K5La4Si4O16F (space group I-4); r²SCAN; mean atomic volume 14.5 A^3/atom
NdTaO4 (space group Cmc21); r²SCAN; electronic contribution to the dielectric constant 4.63; min ω_opt(Γ) 61 cm-1; wavenumber of the highest vibrational mode at the Brillouin zone center with TO–LO splitting 855 cm-1; mean polar phonon frequency 103 cm-1 [observed: NdTaO4 (M-type fergusonite, I2/a, C2/c): electronic permittivity 4.57 (ceramic, 300 K, infrared reflectivity fit)]
monoclinic GeSiN2O (space group Cm); HSE06@PBE; calculated maximum gap around the Fermi energy 4.931 eV; calculated E_gap (HOMO-LUMO) 4.931 eV
Os(0001) surface at a temperature of 50 °C and a pressure of 1000 Pa; RPBE (remark: counted from water less hydrogen); O adsorbate energy -0.02 eV
LiOsIF5 (space group P-1); r²SCAN; calculated VBM–CBM gap 1.31 eV
tetragonal K2MgGeS4 (space group I-4); r²SCAN; ΔH_f -1.22 eV/atom
NbZnAl2 (space group I4/mmm); r²SCAN; theoretical density 5.72 g/cm³; energy above the convex hull of competing phases 8 meV/atom; cohesive energy (E_coh) 4.17 eV/atom; density of states at the Fermi level 0.24 per eV per atom
monoclinic BiSbCl (space group Cm); HSE06@PBE; calculated minimum direct band gap 0.562 eV
Cu3Au-type Pt3In, (001) in-plane biaxial strain of -0.5%; GGA-PBEsol; in-plane ρλ product 9.262 10⁻¹⁶ Ω m²; product of resistivity and electron mean free path along the c direction 9.808 10⁻¹⁶ Ω m²; ΔE vs. the undeformed cell 0.670 meV/atom; mean in-plane stress σ_∥ (positive = tensile) -1.381 GPa
cubic ZnO (space group F-43m), (001) in-plane biaxial strain of -0.75%; HSE06@PBE; calculated minimum direct band gap 2.440 eV [observed: unstrained ZnO (zinc blende, F-43m): band gap 3.27 eV]
cubic BaF2, uniaxial [110] strain of +3%, laterally clamped; GGA-PBE; ΔE vs. the undeformed cell 5.825 meV/atom; axial stress under uniaxial loading (tensile positive) 2.963 GPa
2H-WSe2; optB86b-vdW; mean atomic volume 20.6 A^3/atom [observed: volume 20.15 Å³/atom (diffraction)]
cubic CoIrIn2 (space group Fm-3m); GGA-PBEsol; ΔH_f 0.02 eV/atom
tetragonal TlCu2S2 (space group I4/mmm); r2SCAN+rVV10; lowest of the three principal plasma energies 1.95 eV; solar absorption efficiency of a flat surface 64 %; LSPR quality factor −ε′/ε″ (λ = 1064 nm) 1.50; power reflection coefficient at 1064 nm 53 %; T_vis (daylight, 10 nm thick film) 54 %; ΔR between polarizations at 1064 nm 71 points
orthorhombic PON (space group P212121); HSE; static dielectric constant ε_0 6.1
monoclinic Mg2TaN3 (space group C2/c); r²SCAN; ΔH_f -1.31 eV/atom